First-principles data

PbInCrF6 [P-31c] / r²SCAN+U / energy above hull 90 meV/atom / density 5.51 g/cm³ / formation energy with spin-orbit coupling -2.512 eV/atom
orthorhombic P(010) on top of cubic AgCl(110) / r²SCAN+rVV10 / work of separation 0.58 J/m² / shortest distance across 2.53 Å / interface dipole -1.01 eV
CrOCl [Pmmn] / PBE+D3 / theoretical least direct gap 1.31 eV [experiment: band gap 2.8 eV]
delafossite CuInO2 [R-3m, #166], In_{i}, under the most favorable growth conditions for the defect / r²SCAN with HSE06 band edges (remark: further charges may be stable) / formation energy with Fermi level in mid gap 3.45 eV
ZrPtIn5 [P4/mmm] / r2SCAN / mean Bader basin volume (Zr) 17.6 Å³ / mean Bader basin volume (Pt) 24.3 Å³ / mean Bader basin volume (In) 22.7 Å³
tetragonal AgZn2GaO4 [I-42m, #121] / r²SCAN+SOC (remark: The undoped crystal's own electrons and holes change the coefficient by 10 μV/K or more up to 10¹⁹ per cm³ at 600 K and up to 10²⁰ at 900 K, and the second set's often at heavier doping and lower temperature too. Those values, of which some even have their sign reversed, hang on the gap, and on giving electrons and holes the same relaxation time. r2SCAN usually makes a gap too narrow. HSE06 gives these bands a gap of 1.60 eV) / undoped carriers of each sign (300 K) 7e+15 per cm³ / undoped carriers of each sign (600 K) 1.5e+18 per cm³ / undoped carriers of each sign (900 K) 1e+19 per cm³
orthorhombic K2SiAs2 [Ibam, #72] / r²SCAN+rVV10 / vibrational free energy (50 K) 30 meV/atom / vibrational free energy (100 K) 25 meV/atom / vibrational free energy (200 K) 2 meV/atom / vibrational free energy (298 K) -31 meV/atom / vibrational free energy (600 K) -174 meV/atom / vibrational free energy (1000 K) -424 meV/atom
orthorhombic BaYCuS3 [Cmcm, #63], n-type carriers / r²SCAN+SOC / Seebeck coefficient at 900 K (doping 1e+18 per cm³) -584 μV/K / Seebeck coefficient at 900 K (doping 1e+19 per cm³) -387 μV/K / Seebeck coefficient at 900 K (doping 1e+20 per cm³) -198 μV/K / Seebeck coefficient at 900 K (doping 1e+21 per cm³) -62 μV/K
orthorhombic TiNiSi / r2SCAN / volume 13.0 Å³ per atom [experiment: volume 13.19 Å³/atom (diffraction)]
triclinic LaIn2AuO6 [P-1, #2] / MACE-MPA-0 (machine-learned potential) / shear modulus (Hill average) 46.69 GPa / Young's modulus (Hill average) 123.5 GPa / Poisson's ratio (Hill average) 0.323 / longitudinal speed of sound in a polycrystal 4.827 km/s / transverse speed of sound in a polycrystal 2.469 km/s / elastic Debye temperature 338.9 K
rhombohedral LaCo2Ru [R-3m, #166] / r2SCAN / colour CIELAB (L*) 81 / colour CIELAB (a*) 0.00 / colour CIELAB (b*) -1 / colour CIELAB (C*) 1
tetragonal SnGe3Si6 [I-4m2, #119], -1% axial strain in the [110] direction / r2SCAN / energy relative to the unstrained cell 0.779 meV/atom / uniaxial stress, positive in tension -1.120 GPa
monoclinic AuSnSbTe3 [P21/m, #11] / r²SCAN+rVV10 / energy above hull 84 meV/atom / cohesive energy 3.02 eV/atom / density 7.61 g/cm³ / formation energy with spin-orbit coupling -0.074 eV/atom
In3Ga3Bi [R-3] / r2SCAN / states at the Fermi level 0.42 per eV per atom
tetragonal YFe8Al4 [I4/mmm, #139] / r2SCAN / elastic constant (C11) 231 GPa / elastic constant (C12) 57.9 GPa / elastic constant (C13) 63.7 GPa / elastic constant (C33) 253 GPa / elastic constant (C44) 77.3 GPa / elastic constant (C66) 26.2 GPa
CoInSn [P4mm], at 4 GPa / PBEsol / net moment 0.17 μB per atom